With DFT (r2SCAN), we obtain for CuScS2 (R3m) a volume of 18.5 Å^3/atom. In the lab, CuScS2 (P3m1) shows a volume of 18.40 Å³/atom (diffraction). Calculations on tetragonal Sc3Ni2Zn (P4/mmm) with PET-OMat-S (machine-learned potential) yield a volume of 16.8 Å^3/atom. With DFT (r2SCAN), we obtain for SrIrPdGaSn (P4/nmm) a volume of 20.9 Å^3/atom. Calculations on monoclinic C5H5ClIN (P21/m) with MACE-MPA-0+D3(BJ) (machine-learned potential) (remark: doubtful: it relaxed to a cell whose proportions differ from the given one's by over 8%) yield a volume of 14.6 Å^3/atom. In the lab, it shows a volume of 14.63 Å³/atom (295 K, diffraction).